Calculated properties

LiN3·H2O (P6_3/mcm) / r²SCAN (remark: has imaginary modes) / largest imaginary phonon frequency -47 cm^-1 / highest lattice vibrational frequency 3576 cm^-1 / zone-center wavenumber ν_LO of the highest longitudinal mode 3576 cm^-1
NiPt2Cu (R-3m) / r2SCAN + SOC / local orbital moment on Cu for spin quantisation along the c axis 0.004 μ_B
YS2 (yttrium disulfide) (P4_2/mnm) / TASK / theoretical E_gap 0.00 eV
Nd2W2O9 (P2_1/c) / r²SCAN / volume per atom 12.9 Å^3/atom; vs observed: volume 12.76 Å³/atom (290 K, diffraction)
Sc2NTe (R-3m) / r²SCAN / scandium electric field gradient (V_zz) 1.02 ×10²¹ V/m² / EFG asymmetry (Sc) 0.00 / unsigned quadrupole coupling constant (QCC) of Sc 5.42 MHz / max. NQR freq. (Sc) 1.16 MHz / nitrogen electric field gradient (V_zz) -0.31 ×10²¹ V/m² / EFG asymmetry (N) 0.00
RbInMo2O8 (rubidium indium molybdate) (P-3m1) / r²SCAN / theoretical E_gap 4.63 eV
Ni2PdPt3 (P4/mmm) / r²SCAN / ħω_p (intraband, unscreened) 6.77 eV / minimum unscreened ħω_p over polarizations 5.89 eV / lowest-energy plasmon 22.62 eV / −ε_1/ε_2 at 633 nm 0.81 / opaque-surface solar absorptance α_sol 25 % / visible transmittance T_vis at a film thickness of 10 nm 20 %
CoGa15Bi8P8 (C2) / HSE06 / theoretical E_gap 0.00 eV
(100) MoZnAl2 surface (I4/mmm) / r²SCAN / E_vac − E_F 4.38 eV
Ga2TeSe (P-6m2), P-6m2 order with 33% unlike pairs / r2SCAN+D3(BJ) / volume per atom 27.3 Å^3/atom
PbSb2Te4 (R-3m) / r2SCAN+rVV10 shifted to the HSE06 gap / theoretical optical absorption onset relative to E_g 0.23 eV / E_onset (direct absorption, α = 10/μm) 1.21 eV / direct optical absorption coefficient α at λ = 589 nm 120 per μm / ideal solar cell efficiency η (thickness L = 0.5 μm, direct absorption) 17.2 %
KAuCd3 (Cmcm) / r²SCAN / theoretical E_gap 0.00 eV
ScFe2GaC (Cmcm) / r²SCAN / n(Sc 3d) per atom summed over filled states 1.8 / centroid of the occupied Sc 3d PDOS (E_F = 0) -2.43 eV / n(Fe 3d) per atom summed over filled states 6.7 / centroid of the occupied Fe 3d PDOS (E_F = 0) -2.49 eV / n(Ga 4s) per atom summed over filled states 1.3 / centroid of the occupied Ga 4s PDOS (E_F = 0) -7.19 eV
ZrAuAg2 (I-4m2) / PET-OMAD-S (machine-learned potential) / lowest zone-center optical phonon frequency (negative if imaginary) 103.3 cm^-1
GaAs (100) covered by Ga2AsP (001) [zincblende (100)], fit 2 / r2SCAN+rVV10 / d_min across the interface 2.44 Å / interface dipole 0.04 eV
VRhGa (P63/mmc) / r²SCAN / imaginary part of the interband dielectric function at 3 eV 12 / imaginary part of the interband dielectric function at 5 eV 10
Cmcm ZrSi2(001) on P21/c ZrO2(110) / r2SCAN+rVV10 (remark: this method failed a lab check: work of separation) / work of interfacial separation 1.43 J/m^2
CaSmCuO3Cl (P4/nmm), temperature: 300 K / r²SCAN / lattice thermal conductivity along the a axis within a single 100 nm grain 3.8 W/mK / κ_L along b in a single 100 nm grain 3.8 W/mK / κ_L ∥ c (within one 100 nm grain) 0.72 W/mK
Ba3SrMg2Te2O12 (R3m) / r²SCAN / n(O 2p) per atom summed over filled states 5.3 / band center ε_2p − E_VBM of occupied O states -1.99 eV
Mg3Al (Imm2) / r²SCAN / ⟨q_Bader⟩(Al) -2.33 e
ThReB4 (Cmmm), free carriers (electrons) / HSE06 + SOC / Seebeck coefficient at 900 K and a carrier concentration of 1e+18 cm⁻³ -11 uV/K / Seebeck coefficient at 900 K and a carrier concentration of 1e+19 cm⁻³ -11 uV/K / Seebeck coefficient at 900 K and a carrier concentration of 1e+20 cm⁻³ -11 uV/K / Seebeck coefficient at 900 K and a carrier concentration of 1e+21 cm⁻³ -9 uV/K
Sr3In3Ga2 (Cmcm) / r²SCAN / modulus of elasticity in shear 28 GPa / elastic modulus (E) 67 GPa
ZnWO4 (zinc tungsten oxide) (P2/c), Nb_W defect / r2SCAN with HSE06 band edges / FWHM at 300 K of the luminescence from electron capture by a centre of charge 0 0.63 eV
Yb3AuIn3Ge2 (P-62m) / r²SCAN / L* 81 / a* (CIELAB colour) -1 / CIE 1976 b* coordinate 2 / CIELAB chroma 2
Ta3MoAs4 (C2) / r2SCAN+SOC / near-Fermi-level density of states (DOS, window half-width ≈ 0.2 eV) 0.442 states/eV per atom
Y2RhSbO7 (Imma), temperature: 300 K / r²SCAN / lattice heat conductivity 8.1 W/mK / lattice thermal conductivity without isotope scattering 8.1 W/mK / lattice thermal conductivity at a crystallite size of 100 nm 4.3 W/mK / phononic thermal diffusivity 3.2 mm²/s / constant-volume heat capacity 2.57 MJ/(m³ K) / heat-capacity-weighted anharmonic linewidth (% of frequency) 2.3
Sc3Au2Ga4 (C2/m) / r²SCAN / reflectivity (450 nm) 50 % / reflectivity (550 nm) 51 % / reflectivity (633 nm) 52 % / reflectivity (650 nm) 53 %
C11H7ClFN3O (P-1) / r2SCAN+rVV10 / electron effective mass m_n* (density of states) 6.9 m0 / effective DOS N_c (T = 300 K) 4.5e+20 per cm³ / energy separation between the two lowest conduction bands 0.06 eV / hole mass 2.8 m0 / hole DOS effective mass 6.7 m0 / effective density of states in the valence band at 300 K 4.3e+20 per cm³
Th3P4-type La3Se4 / r²SCAN / theoretical E_gap 0.00 eV; vs observed: band gap 0 eV (Th3P4 type, a metal, no gap)
Ga2TeSe4 (I4/m), I_Se defect / r2SCAN+rVV10 with HSE06 band edges (remark: further charges may be stable) / (+/0) CTL above the VBM 1.58 eV / (+/0) CTL below the CBM 0.62 eV
Pb6S2Se3Te (P-3m1), neutral V_S defect, supercell size: 36 atoms / PBEsol / theoretical E_LUMO − E_HOMO 0.157 eV
amorphous C51H28Si21 at 2.037 g/cm³ / r2SCAN+rVV10 (remark: a learned potential made the glass) / elastic modulus (E) 122.829 GPa / average coordination number 3.598 / average bond distance 1.766 Å / energy of formation 0.206 eV atom⁻¹ / hydrostatic pressure P -0.452 GPa